We ran PET-OMat, quasi-harmonic to first order, at constant pressure (on a structure that the potential relaxed and DFT didn't) on FePO4 [I-4] and found that its constant-pressure heat capacity at 300 K from a machine-learning potential is 100.8 J/(mol K).
When CsCl-type TiRe is calculated with PET-OMAD-S (machine-learned potential), the mean linear thermal expansivity at 300 K is 6.472 ppm/K, the Grüneisen parameter at 300 K is 1.649, the C_P(T = 300 K) is 46.36 J/(mol K) and the S(298.15 K) is 59.86 J/(mol K).
When BPO4 [I-4] (temperature: 300) is calculated with PET-MAD, anharmonic (SCPH), at 300 K, on a structure that the potential relaxed and DFT didn't, the mean atomic volume at 300 K by SCPH with a machine-learned force field (MLFF) is 10.71 Å3/atom and the vibrational entropy at 300 K from SCPH with a machine-learning potential is 61.8 J/(mol K). In the lab, it shows a volume of 10.38 Å³/atom (diffraction).
We ran PET-MAD, harmonic (on a structure that the potential relaxed and DFT didn't) on LaPd3Pt2 [P6/mmm] (element: La) and found that its first phononic band gap edge ratio from a machine-learned interatomic potential (upper/lower, 1 when there is no gap) is 1.05, its zero-point energy from a machine-learned potential is 21.5 meV/atom, its vibrational contribution to the entropy at T = 298 K (ML potential) is 259.2 J/(mol K), its harmonic vibrational heat capacity at T = 298 K using a machine-learning force field (MLFF) is 145.2 J/(mol K) and its MLIP-predicted mean lanthanum phonon frequency is 86 1/cm.
When Cu3Sn [Pmmn] is calculated with a learned potential, quasi-harmonic to first order, at constant pressure, on a structure that the potential relaxed and DFT didn't, the constant-pressure heat capacity at 300 K from a machine-learning potential is 100.0 J/(mol K). Experimentally, it has a heat capacity of 101 J/(mol K) (orthorhombic Cu3Ti type).
We ran DFT (PBEsol) on CdSe [P63/mmc] and found that its frequency of the lowest Γ-point optical mode (negative values denote imaginary frequencies) is 59.81 1/cm, its mean linear thermal expansivity at 300 K is 20.11 ppm/K, its in-plane (⊥ c) coefficient of linear thermal expansion at 300 K is 17.66 ppm/K, its CTE ∥ c at 300 K is 25.01 ppm/K, its Grüneisen parameter at 300 K is 2.386 and its C_P(T = 300 K) is 50.96 J/(mol K). In the lab, CdSe (P63mc) shows a linear thermal expansion coefficient of 3.8 10⁻⁶/K (300 K) and a heat capacity of 48.8 J/(mol K) (300 K). In the lab, CdSe (wurtzite, P63mc) shows a linear thermal expansion coefficient of 4.4 10⁻⁶/K (in the basal plane, 300 K) and a linear thermal expansion coefficient of 2.45 10⁻⁶/K (along c, 300 K).
We ran PET-OMAD, quasi-harmonic to first order, at constant pressure (on a structure that the potential relaxed and DFT didn't) on SrAgHg [Imm2] and found that its constant-pressure heat capacity at 300 K from a machine-learning potential is 75.9 J/(mol K).
We ran PET-MAD, anharmonic (SCPH), at 300 K, on a structure that the potential relaxed and DFT didn't on CuScSe2 [P3m1] (temperature: 300) and found that its mean atomic volume at 300 K by SCPH with a machine-learned force field (MLFF) is 21.18 Å3/atom and its vibrational entropy at 300 K from SCPH with a machine-learning potential is 143.2 J/(mol K).
We ran PET-MAD, harmonic, on a structure that the potential relaxed and DFT didn't on AlHSe [P21/m] and found that its first phononic band gap edge ratio from a machine-learned interatomic potential (upper/lower, 1 when there is no gap) is 1.34, its zero-point energy from a machine-learned potential is 96.5 meV/atom and its vibrational contribution to the entropy at T = 298 K (ML potential) is 61.2 J/(mol K).
When B1 aluminum nitride (AlN) is calculated with r2SCAN, harmonic, the high-to-low edge ratio of the lowest-lying vibrational band gap at the r2SCAN level (1 if no gap opens) is 1, the maximum phonon energy ħω_max (r²SCAN) is 905 1/cm, the softest optical mode frequency at the Γ point (r2SCAN, negative for an unstable mode) is 466 1/cm and the harmonic phonon specific heat C_ph at 298 K using the r2SCAN functional is 31.4 J/(mol K). Experiment gives AlN (P63mc) a heat capacity of 30.4 J/(mol K) (ceramic, 98-99.8% purity).
When SrLa [P4/mmm] is calculated with DFT (PBEsol), the mean linear thermal expansivity at 300 K is 11.19 ppm/K, the Grüneisen parameter at 300 K is 0.653, the C_P(T = 300 K) is 52.12 J/(mol K) and the S(298.15 K) is 111.86 J/(mol K).
When LiPdIn2 [Fm-3m] is calculated with PET-OMAD-S (machine-learned potential), the frequency of the lowest Γ-point optical mode (negative values denote imaginary frequencies) is 122.4 1/cm, the mean linear thermal expansivity at 300 K is 20.25 ppm/K, the Grüneisen parameter at 300 K is 2.103, the C_P(T = 300 K) is 97.44 J/(mol K) and the S(298.15 K) is 151.76 J/(mol K).
We ran DFT (PBEsol) on zircon lutetium orthovanadate (LuVO4) and found that its frequency of the lowest Γ-point optical mode (negative values denote imaginary frequencies) is 89.94 1/cm, its mean linear thermal expansivity at 300 K is 3.861 ppm/K, its Grüneisen parameter at 300 K is 0.693, its C_P(T = 300 K) is 112.20 J/(mol K) and its S(298.15 K) is 122.34 J/(mol K). Experimentally, it has a linear thermal expansion coefficient of 6.34 10⁻⁶/K (zircon, 298 to 1273 K, average over axes, high-temperature XRD).
We ran PET-OMAD-S (machine-learned potential) on rock-salt HfC [Fm-3m] (at 8 GPa) and found that its mean linear thermal expansivity at 300 K is 5.190 ppm/K, its Grüneisen parameter at 300 K is 1.574, its C_P(T = 300 K) is 37.86 J/(mol K) and its S(298.15 K) is 40.00 J/(mol K). Measurements on HfC (B1 (NaCl), Fm-3m) at ambient pressure find a linear thermal expansion coefficient of 6.6 10⁻⁶/K (MC_x). Measurements on HfC (Fm-3m) at ambient pressure find a heat capacity of 34.4 J/(mol K) (298.15 K). Measurements on HfC (cubic, Fm-3m) at ambient pressure find a standard entropy of 39.5 J/(mol K) (298 K).
When In3AlSb4 [P-43m] is calculated with PET-OMAD-S (machine-learned potential), the frequency of the lowest Γ-point optical mode (negative values denote imaginary frequencies) is 41.40 1/cm, the mean linear thermal expansivity at 300 K is 6.318 ppm/K, the Grüneisen parameter at 300 K is 0.681, the C_P(T = 300 K) is 191.60 J/(mol K) and the S(298.15 K) is 330.64 J/(mol K).
When BaNb2Si3O12 [P213] is calculated with a learned potential, harmonic, at constant volume, on a structure that the potential relaxed and DFT didn't, the harmonic vibrational heat capacity at T = 298 K using a machine-learning force field (MLFF) is 302 J/(mol K).
We ran DFT (PBEsol) on Sr2NCl [R-3m] and found that its S(298.15 K) is 129.92 J/(mol K).
When Al4As3Sb [P3m1] is calculated with DFT (PBEsol), the S(298.15 K) is 236.72 J/(mol K).
We ran DFT (PBEsol) on NaInS2 [R-3m] and found that its frequency of the lowest Γ-point optical mode (negative values denote imaginary frequencies) is 125.2 1/cm, its mean linear thermal expansivity at 300 K is 17.98 ppm/K, its in-plane (⊥ c) coefficient of linear thermal expansion at 300 K is 14.59 ppm/K, its CTE ∥ c at 300 K is 24.77 ppm/K, its Grüneisen parameter at 300 K is 1.448 and its C_P(T = 300 K) is 95.56 J/(mol K).
When B1 rubidium iodide (RbI) is calculated with DFT (PBE), the mean linear thermal expansivity at 300 K is 45.72 ppm/K, the Grüneisen parameter at 300 K is 1.649, the C_P(T = 300 K) is 52.96 J/(mol K) and the S(298.15 K) is 121.68 J/(mol K). Experimentally, it has a linear thermal expansion coefficient of 38 10⁻⁶/K (295 K, compiled room-temperature measurements), a Grüneisen parameter of 1.5 (expansion), a heat capacity of 53.18 J/(mol K) (298 K) and a standard entropy of 118 J/(mol K) (cubic, 298 K).
We ran DFT (PBEsol) on SrGa4 [Fmmm] and found that its mean linear thermal expansivity at 300 K is 18.73 ppm/K, its Grüneisen parameter at 300 K is 1.635, its C_P(T = 300 K) is 124.40 J/(mol K) and its S(298.15 K) is 196.50 J/(mol K).
We ran DFT (PBEsol) on CuRh3 [Pm-3m] and found that its mean linear thermal expansivity at 300 K is 9.364 ppm/K, its Grüneisen parameter at 300 K is 2.297, its C_P(T = 300 K) is 100.52 J/(mol K) and its S(298.15 K) is 132.72 J/(mol K).
When Al3As2Sb [I-4m2] is calculated with DFT (PBEsol), the frequency of the lowest Γ-point optical mode (negative values denote imaginary frequencies) is 67.17 1/cm, the mean linear thermal expansivity at 300 K is 4.019 ppm/K, the Grüneisen parameter at 300 K is 0.524, the C_P(T = 300 K) is 134.46 J/(mol K) and the S(298.15 K) is 178.26 J/(mol K).
When MgZn3Te4 [I-42m] (temperature: 300) is calculated with PET-OMAD, anharmonic (SCPH), at 300 K, on a structure that the potential relaxed and DFT didn't, the mean atomic volume at 300 K by SCPH with a machine-learned force field (MLFF) is 29.52 Å3/atom and the vibrational entropy at 300 K from SCPH with a machine-learning potential is 327.2 J/(mol K).